{"formula": "zinc-blende GaP", "sg": "F-43m, #216", "case": "(110) slab", "xc": "r2SCAN+rVV10", "valence band maximum below the vacuum level [eV]": 5.55, "experiment": "surface ionisation energy = 6.01 eV ((110) face)"}
{"formula": "Ga4SbAs3", "sg": "P-43m, #215", "xc": "HSE06 with spin-orbit coupling where it matters, at 300 K", "electron density-of-states effective mass (HSE06) [m₀]": 0.06}
{"formula": "BiSb2As", "sg": "R3m, #160", "xc": "r2SCAN+D4", "ρ_calc [g/cc]": 7.39, "energy relative to the most stable decomposition products [meV per atom]": 24, "electronic DOS g(EF) [per eV per atom]": 0.06}
{"formula": "BaMg3Ge2", "sg": "C2/m, #12", "case": "(100) slab, Mg-terminated, with Ge and BaMg beneath", "xc": "DFT (r2SCAN)", "E_vac − EF [eV]": 2.99}
{"formula": "Zr2CS2", "sg": "P-3m1, #164", "xc": "r2SCAN+rVV10", "E_f [eV atom⁻¹]": -1.39}
{"formula": "Y3RuZn2", "sg": "P4/mmm", "xc": "DFT (r2SCAN)", "volume [Å³/atom]": 21.6}
{"formula": "Zn3Cr3O8", "sg": "R-3m, #166", "xc": "r2SCAN+U", "Vzz(Cr) [×10²¹ V/m²]": 1.75, "η of the EFG at Cr": 0.99, "magnitude of CQ(Cr) [MHz]": 6.34, "position of the highest-frequency peak in the chromium NQR spectrum [MHz]": 3.65}
{"formula": "Ge2P2S6", "sg": "Pc", "case": "S vacancy, site 2a at 0.97 0.23 0.55, in the growth that favours it most", "xc": "r2SCAN+rVV10 with HSE06 band edges", "remark": "further charges may be stable", "midgap formation energy [eV]": 0.94}
{"formula": "BeB9O13(OH)3", "sg": "P1, #1", "case": "(101) slab", "xc": "DFT (r2SCAN)", "surface formation energy [J m⁻²]": 0.62}
{"formula": "YTaN2", "sg": "R-3m, #166", "case": "O at the N position, 1 out of 14", "xc": "hybrid DFT (HSE06)", "substitutional energy [eV]": -1.45}
{"formula": "CuAuAl2Te4", "sg": "I-4, #82", "xc": "r2SCAN+rVV10", "E_f [eV atom⁻¹]": -0.35}
{"formula": "Pb3MgS4", "sg": "Pmm2, #25", "xc": "DFT (PBEsol)", "remark": "doubtful: the gap is so narrow that the bands may be inverted", "average electron effective mass [m₀]": 0.14}
{"formula": "Ca2Nb2O7", "sg": "C2/m, #12", "xc": "DFT (r2SCAN)", "E above hull [meV per atom]": 30, "crystal binding energy relative to isolated atoms [eV atom⁻¹]": 6.53, "ρ_calc [g/cc]": 3.57, "experiment": "Ca2Nb2O7 (phase not stated): density = 4.496 g/cm³ (from XRD lattice parameters)"}
{"formula": "WMoS4", "sg": "Amm2, #38", "case": "self-trapped electron polaron", "xc": "r2SCAN+rVV10", "remark": "no self-trapped carrier was found", "trapping energy [eV]": 0.00}
{"formula": "RhPdGaAl", "sg": "P4mm, #99", "xc": "DFT (r2SCAN)", "G-modulus [GPa]": 60.0, "elastic modulus [GPa]": 163, "Poisson coefficient": 0.35, "ρ_calc [g/cc]": 9.15, "bulk modulus (K) [GPa]": 184, "universal elastic anisotropy index": 1.8}
{"formula": "Ba2LaTaO6", "sg": "R-3, #148", "case": "+0.75% uniaxial deformation along [1-100]", "xc": "evGW0@r2SCAN", "calculated Eg (direct) [eV]": 5.513}
{"formula": "Sc2Pd2Zn3", "sg": "C2/m, #12", "xc": "DFT (r2SCAN)", "E_f [eV atom⁻¹]": -0.64}
{"formula": "CaRhAsF", "sg": "P4/nmm, #129", "case": "(100) slab, 10.0 Å thin film", "xc": "PBEsol+DMFT", "largest local d moment surviving at long times in the paramagnet [μB]": 0.038, "maximum short-time (τ = 0) d-shell moment [μB]": 1.172, "quasi-particle mass in units of the bare band mass": 1.058}
{"formula": "K3NpO4(O2)", "sg": "P21/c", "case": "at 300 K", "xc": "DFT (r2SCAN)", "frequency at 50% cumulative lattice thermal conductivity for 100 nm grains [cm^-1]": 50, "frequency at 90% cumulative lattice thermal conductivity for 100 nm grains [cm^-1]": 557}
{"formula": "Ba4HfTi3O12", "sg": "I4mm", "case": "(110) surface, ending in half a plane of O over Ba2HfTiO2, from the bulk band edges", "xc": "DFT (r2SCAN)", "valence band maximum below the vacuum level [eV]": 6.85}
{"formula": "Zn3BeSe4", "sg": "I-42m", "case": "V on Zn's site, site 4d at 0 0.5 0.25", "xc": "r2SCAN with HSE06 band edges", "ZPL energy for hole capture by the 0 charge state [eV]": 1.49, "Franck-Condon shift dFC for capture of a hole by a center of charge 0 [eV]": 0.39, "avg. phonon energy (h⁺ capture at q = 0) [meV]": 28, "lower bound on the electron–phonon coupling strength (Huang–Rhys S) for hole capture at defect charge 0": 13.9, "classical nonradiative hole-trapping barrier (defect charge 0 before capture) [eV]": 0.76, "emission peak energy for radiative hole capture in charge state 0 [eV]": 1.10}
{"formula": "Zn2InGa2", "sg": "P4/mbm", "xc": "DFT (r2SCAN)", "volume [Å³/atom]": 18.4}
{"formula": "ScZr3", "sg": "P4/mmm, #123", "xc": "AM05", "calculated band gap [eV]": 0.00}
{"formula": "RbSiAsS4", "sg": "P21/m, #11", "xc": "r2SCAN+rVV10", "mean net atomic charge of Rb from Bader analysis [e]": 0.85, "mean net atomic charge of Si from Bader analysis [e]": 2.68, "mean net atomic charge of As from Bader analysis [e]": 0.96, "mean net atomic charge of S from Bader analysis [e]": -1.12}
{"formula": "Li4TiO4", "sg": "Cmcm, #63", "case": "temperature: 600 K", "xc": "DFT (r2SCAN)", "force from third-order IFCs as % of that from second-order IFCs at classical thermal displacements": 27, "percentage of the inverse lifetime of heat-carrying phonons due to four-phonon collisions": 13, "percentage contribution of tunneling to thermal conductivity": 21}
{"formula": "Na5CoO2Te", "sg": "P4/mmm, #123", "xc": "DFT (r2SCAN)", "E above hull [meV per atom]": 0.0, "crystal binding energy relative to isolated atoms [eV atom⁻¹]": 3.24, "ρ_calc [g/cc]": 3.02, "SOC-corrected formation energy [eV atom⁻¹]": -1.232}
{"formula": "ScCrN2", "sg": "R-3m, #166", "case": "(11-26) slab, N-terminated, with ScCr beneath", "xc": "DFT (r2SCAN)", "site-projected magnetic moment of the outermost Cr atoms [μB]": 1.82}
{"formula": "LaNi2GeN", "sg": "Cmcm, #63", "xc": "DFT (r2SCAN)", "color coordinate L*": 75, "redness (a*)": 2, "CIE 1976 b* coordinate": 7, "C*": 7}
{"formula": "Zn2OCl2", "sg": "Fddd, #70", "xc": "DFT (r2SCAN)", "calculated Eg (direct) [eV]": 3.011}
{"formula": "K2OsO4", "sg": "C2/m, #12", "xc": "DFT (r2SCAN)", "effective mass of holes at 5° to the c-axis [m₀]": 9.5}
{"formula": "FeTaTeSe2", "sg": "Pm, #6", "xc": "rev-vdW-DF2", "remark": "not the ground state", "electronic density of states near the Fermi level (within about 0.4 eV) [states/eV per atom]": 0.662, "spin polarization ratio near the Fermi energy [%]": -27.64, "maximum local spin moment [μB]": 2.324}
{"formula": "V6NiAs", "sg": "Pm-3, #200", "xc": "DFT (r2SCAN)", "interband contribution to ε2 at 3 eV": 19, "interband contribution to ε2 at 5 eV": 11}